Experimentally, MnCoNiSn (F-43m) has a saturation moment per atom of 1.2 μB (5 K, magnetisation isotherm to 50 kOe). r2SCAN meta-GGA predicts that quaternary Heusler MnCoNiSn has a net magnetic moment of 1.49 μB/atom.
r2SCAN meta-GGA predicts that Ca1 La3 Zn4 in P4/mmm has a magnetisation of 0.012 T and a spin polarisation at Fermi level of -4 %.
r2SCAN, from the elastic constants gives CsYZnTe3 in Cmcm a longitudinal sound speed of a polycrystal of 2.70 km/s, a shear sound speed of a polycrystal of 1.57 km/s and a Debye temperature from the elastic constants of 150 K.
anisotropic Eliashberg theory in r2SCAN gives C6 Mo2 Nb1 Ti3 in C2/m a superconducting temperature by anisotropic Eliashberg theory in r2SCAN of 13.6 K.